rhombohedral K4Tb3YS8 in R-3m / r2SCAN+rVV10 shifted to the HSE06 gap / refractive index perpendicular to the c axis at 589 nm: 2.30 / refractive index along the c axis at 589 nm: 2.17
orthorhombic In4Se3 in Pnnm / r2SCAN+rVV10 shifted to the HSE06 gap / refractive index na at 589 nm: 4.46 / refractive index nb at 589 nm: 4.17 / refractive index along the c axis at 589 nm: 3.90
orthorhombic Pb3O2Br2 in Pnma / r2SCAN+rVV10 shifted to the HSE06 gap / refractive index na at 589 nm: 2.42 / refractive index nb at 589 nm: 2.36 / refractive index along the c axis at 589 nm: 2.39
rhombohedral Lu2CBr2 in R-3m / r2SCAN+rVV10 shifted to the HSE06 gap / refractive index perpendicular to the c axis at 589 nm: 2.95 / refractive index along the c axis at 589 nm: 2.69
rhombohedral BaMg(CO3)2 in R-3m / r2SCAN shifted to the HSE06 gap / refractive index perpendicular to the c axis at 589 nm: 1.72 / refractive index along the c axis at 589 nm: 1.54 [experimental value: refractive index = 1.694 (at 589 nm, in the basal plane, 298 K, immersion), refractive index = 1.519 (at 589 nm, along c, 298 K, immersion)]
orthorhombic La2SbN in Pnma / r2SCAN+rVV10 shifted to the HSE06 gap / refractive index na at 589 nm: 3.89 / refractive index nb at 589 nm: 3.89 / refractive index along the c axis at 589 nm: 4.28
CrTa2O5N in Pmn21 / r2SCAN+U shifted to the HSE06 gap / refractive index na at 589 nm: 2.64 / refractive index nb at 589 nm: 2.38 / refractive index along the c axis at 589 nm: 2.35
monoclinic Rb3NaIrO4 in C2/c / r2SCAN shifted to the HSE06 gap / principal index of refraction at λ = 589 nm with vibration direction 4° from c: 1.76 / refractive index nb at 589 nm: 1.97 / index of refraction at 589 nm approximately perpendicular to the bc-plane: 2.05
rhombohedral Na2UTiO6 in R3 / r2SCAN shifted to the HSE06 gap with spin–orbit coupling / refractive index perpendicular to the c axis at 589 nm: 2.12 / refractive index along the c axis at 589 nm: 1.89
rhombohedral Tl2InUI6 in R3 / r2SCAN+U shifted to the HSE06 gap / refractive index perpendicular to the c axis at 589 nm: 2.26 / refractive index along the c axis at 589 nm: 2.23
SrPd(SeO3)2 in C2/c / r2SCAN shifted to the HSE06 gap / n(589 nm) at 30° from the a axis: 1.80 / principal index of refraction at λ = 589 nm with vibration direction 32° from c: 2.00 / refractive index nb at 589 nm: 2.04
K5LaO4 in Immm / r2SCAN shifted to the HSE06 gap / refractive index na at 589 nm: 1.84 / refractive index nb at 589 nm: 1.80 / refractive index along the c axis at 589 nm: 1.84
tetragonal Cs2SiIBr5 in I4mm / r2SCAN+rVV10 shifted to the HSE06 gap / refractive index perpendicular to the c axis at 589 nm: 1.97 / refractive index along the c axis at 589 nm: 2.04
orthorhombic K8P2S in Immm / r2SCAN+rVV10 shifted to the HSE06 gap / refractive index na at 589 nm: 2.45 / refractive index nb at 589 nm: 2.41 / refractive index along the c axis at 589 nm: 2.76
tetragonal LiHgVO4 in P-42_1m / r2SCAN+rVV10 shifted to the HSE06 gap / refractive index perpendicular to the c axis at 589 nm: 2.12 / refractive index along the c axis at 589 nm: 2.04
tetragonal La2BeGa2O7 in P-42_1m / r2SCAN shifted to the HSE06 gap / refractive index perpendicular to the c axis at 589 nm: 1.90 / refractive index along the c axis at 589 nm: 1.92